Q: What does PBEsol give for NbHfCN in Pmma, #51?
A: The intrinsic resistivity at 300 K is 29.3 uOhm cm.

Q: What does r2SCAN give for Nb4CN3 in Pmm2?
A: The intrinsic resistivity at 300 K is 24.7 uOhm cm.

Task: estimate the PBEsol result for the La-Pd-Ga compound LaPdGa in Imm2, #44.
Answer: intrinsic resistivity at 300 K 46.1 uOhm cm

Task: estimate the PBEsol result for the Ni-Pd compound Ni<sub>8</sub>Pd in I4/mmm, #139.
Answer: intrinsic resistivity at 300 K 2.1 uOhm cm

Task: estimate the r2SCAN result for the Pd-Au-Cu compound Pd<sub>4</sub>AuCu in P4/mmm, #123.
Answer: intrinsic resistivity at 300 K 7.9 uOhm cm

Q: What does PBEsol+SOC give for calcium iridium germanide (Ca<sub>3</sub>Ir<sub>4</sub>Ge<sub>4</sub>) in I-43m, #217?
A: The intrinsic resistivity at 300 K is 190.0 uOhm cm.
In the lab, Ca3Ir4Ge4 (I-43m) shows a resistivity of 400 μΩ cm (polycrystal, 300 K, four-probe).

Task: estimate the r2SCAN result for cementite-type Pd<sub>3</sub>Si.
Answer: intrinsic resistivity at 300 K 24.0 uOhm cm